Simulation summary

[DFT (r2SCAN)] YPd4In2Al [R-3m]: mean atomic volume = 17.8 A^3/atom
[GFN1-xTB (tight binding)] Pd8Te [I4/mmm]: mean atomic volume = 15.7 A^3/atom
[DFT (r2SCAN)] orthorhombic Ta3V3Sn2 [Pmm2, no. 25]: mean atomic volume = 17.1 A^3/atom
[PET-OMat-S (machine-learned potential)] tetragonal La2CoNiCu2Si4 [P4mm, no. 99], 1 + 1 superlattice: mean atomic volume = 16.6 A^3/atom
[r²SCAN+rVV10] orthorhombic ordered BaTe0.5Se0.5 [Pmmn, no. 59]: mean atomic volume = 39.6 A^3/atom
[DFT (r2SCAN)] CrRhPd2 [P4/mmm]: mean atomic volume = 14.4 A^3/atom
[r²SCAN+D3(BJ)-ATM] monoclinic C6H14N2 [P21/c, no. 14], +1.5% biaxial strain in the (001) plane: mean atomic volume = 7.8 A^3/atom; vs experiment: unstrained C6H14N2 (P21/c): volume 8.56 Å³/atom (170 K, diffraction)
[SevenNet-0 (machine-learned potential)] cotunnite-type CaH2 [Pnma]: mean atomic volume = 11.9 A^3/atom; vs experiment: volume 11.98 Å³/atom (diffraction)
[r²SCAN+rVV10] orthorhombic K3TaTe2Se2 [Pnma, no. 62]: mean atomic volume = 35.5 A^3/atom
[PET-OMat-S (machine-learned potential)] TlAlPAs [I41md]: mean atomic volume = 21.3 A^3/atom
[r²SCAN+U+rVV10] monoclinic CrF3 (chromium trifluoride) [C2/m, no. 12]: mean atomic volume = 12.3 A^3/atom
[MACE-MPA-0 (machine-learned potential)] cubic LaTi7O12 [Im-3, no. 204]: mean atomic volume = 11.1 A^3/atom
[DFT (r2SCAN)] TlPSSe2 [Immm]: mean atomic volume = 27.8 A^3/atom
[DFT (r2SCAN)] tetragonal CeAu2Al2 [P4/nmm, no. 129]: mean atomic volume = 20.4 A^3/atom
[GFN1-xTB (tight binding)] C2GeSi2 [R-3m]: mean atomic volume = 14.8 A^3/atom
[HSE06+D3] GaAlTeS [P3m1]: mean atomic volume = 26.5 A^3/atom